formula	space group	case	expt.	theory	remark	result
monoclinic Ga₂S₃	No. 9	-	formation enthalpy = -516 kJ/mol (298 K, thermochemical tables)	PBEsol	-	E_f -0.68 eV/atom
AtCl₄K₅	No. 166	-	-	r2SCAN+rVV10	-	⟨V_Bader⟩(K) 21.8 Å^3; ⟨V_Bader⟩(At) 60.3 Å^3; ⟨V_Bader⟩(Cl) 40.3 Å^3
Ag₃Au₂Pt₂	No. 12	-	-	r2SCAN	-	density of electronic states at εF 0.28 per eV per atom
HgLi₄	No. 87	-	-	r2SCAN	-	calculated band gap in the presence of spin-orbit coupling 0.00 eV
Al₂Hf₃Zn₄	No. 12	-	-	r2SCAN	-	unscreened plasma energy of the conduction electrons 4.03 eV; lowest bare plasma energy over all polarisations 3.28 eV; first (lowest) plasmon energy 16.38 eV; solar-weighted absorptance of an optically thick sample 48 %; daylight transmittance of a 10 nm film 28 %; bandwidth of hyperbolic dispersion 0.00 eV
GaPt₆Zn₃	No. 11	-	-	r2SCAN	-	4p-projected electron count per Ga site in the occupied bands 2.2; barycentre of the filled part of the Ga 4p band referenced to the Fermi energy -4.83 eV
Co₅Fe₂Si	No. 55	-	-	r2SCAN	-	volume 11.0 Å³/atom
Ca₂Pt₃RhSn₄	No. 115	-	-	r2SCAN	-	perceptual lightness L* 82; CIELAB a* 0.00; CIELAB yellow-blue coordinate b* 16; CIELAB chroma 16
RuAl2	Fddd	Al 2p3/2 core level	-	HSE06	-	electron binding energy with the valence band edge Ev taken as zero 72.66 eV
LiCdMoF6	P-31c	-	-	r2SCAN+U	-	electron density-of-states effective mass 0.38 m₀; conduction-band effective DOS at 300 K 5.8e+18 cm^-3; energy difference from the first conduction band to the next with the same spin 1.23 eV; opposite-spin CB edge relative to the overall CB minimum 0.24 eV; hole mass 9.4 m₀; hole DOS effective mass 7.9 m₀
RhSbP	P21/c	-	-	r2SCAN	-	high-frequency relative permittivity 23.1; phonon contribution to the static permittivity 8.35; index of refraction (n) 4.80; birefringence 0.313; below-bandgap Fresnel reflectance 0.429; electronic polarizability αe 11.7 Å³ per formula unit
Ge₄Ni₃PtSr₂	No. 21	-	-	PBEsol	-	density of states within about 0.4 eV of the Fermi energy 0.568 states/eV per atom
BiGaK₂O₄	No. 10	-	-	PBEsol	-	vt (polycrystal) 2.628 km/s; ΘD (elastic) 356.6 K
Na₁₅Sc₂Se₃	No. 166	-	-	r2SCAN	-	volume 33.8 Å³/atom
LiCo2Rh	P-3m1	-	-	r2SCAN	-	volume 12.5 Å³/atom
Br₃Ti	No. 2	-	-	r2SCAN+U+rVV10 shifted to the HSE06 gap	-	calculated E_onset − Eg 0.05 eV; E_onset (direct absorption, α = 10/μm) 3.64 eV; α_direct at λ = 589 nm 0.00 per μm; photovoltaic efficiency limit of a 0.5 μm film from direct optical transitions 12.2 %
CuFrS₃	No. 15	-	-	r2SCAN+SOC	-	spin splitting ΔEVB 0.00 meV; valence-band linear Rashba/Dresselhaus spin-splitting coefficient 0.00 eV Å; spin-splitting energy ΔE (CB) 0.00 meV; spin-splitting coefficient α for conduction electrons 0.00 eV Å
Cr₂O₆SnSr	No. 146	-	-	HSE06	-	high-frequency relative permittivity 4.54; index of refraction (n) 2.13; birefringence 0.052; below-bandgap Fresnel reflectance 0.130; electronic polarizability αe 14.8 Å³ per formula unit
BaNb3S6	P63/mcm	-	-	r2SCAN	-	product of resistivity and electron mean free path along the least favourable axis 927 ×10⁻¹⁶ Ω m²
Cl₄LiRbZn	No. 11	-	-	r2SCAN+rVV10	-	closest Zn–Cl contact distance 2.22 Å; closest Li–Cl contact distance 2.34 Å; closest Rb–Cl contact distance 3.21 Å
O₂₀Sn₇Ti₃	No. 65	interstitial H atom	-	r2SCAN with HSE06 band edges	further charges may be stable	zero-phonon energy for hole capture at a centre of charge 0 3.18 eV; E_rel (h⁺ capture at q = 0) 0.70 eV; mean phonon energy ħω for hole capture at q = 0 82 meV; lower-bound Huang-Rhys factor for capture of a hole by the defect with charge 0 8.5; classical NMP hole-capture barrier (initial charge state 0) 2.20 eV; Eem (radiative h⁺ capture, initial charge 0) 2.48 eV
GeS₇Sb₄	No. 11	Sb-on-Ge antisite defect, under the most favorable growth conditions for the defect	-	r2SCAN+rVV10 with HSE06 band edges	-	defect formation energy with EF halfway between the VBM and CBM -0.22 eV
PbTe₂	No. 205	-	-	r2SCAN+rVV10	-	shear modulus G 6.4 GPa; Young's modulus 18.1 GPa; Poisson ratio (ν) 0.41; theoretical density 6.77 g cm⁻³; hydrostatic bulk modulus 35.0 GPa; universal elastic anisotropy index 0.88
ordered Ga₁.₅Al₁.₅N₂As	No. 156	-	-	PBEsol	-	volume 14.3 Å³/atom